Simulation summary

We ran r²SCAN+D4 on Sr5Nb4O15 (P-3c1) and found that its mean atomic volume is 13 Å3/atom. Experiment gives Sr5Nb4O15 (P-3c1) a volume of 13.30 Å³/atom (293 K, diffraction).

When antifluorite Na2S is calculated with PET-OMat-S (machine-learned potential), the mean atomic volume is 24 Å3/atom. In experiments on it, the volume is 23.39 Å³/atom (diffraction).

When Au3Ag4 (Immm) is calculated with DFT-PBEsol, the mean atomic volume is 17 Å3/atom.

We ran MACE-MPA-0 (machine-learned potential) on CsAuHgTe2 (Cmme) and found that its mean atomic volume is 40 Å3/atom.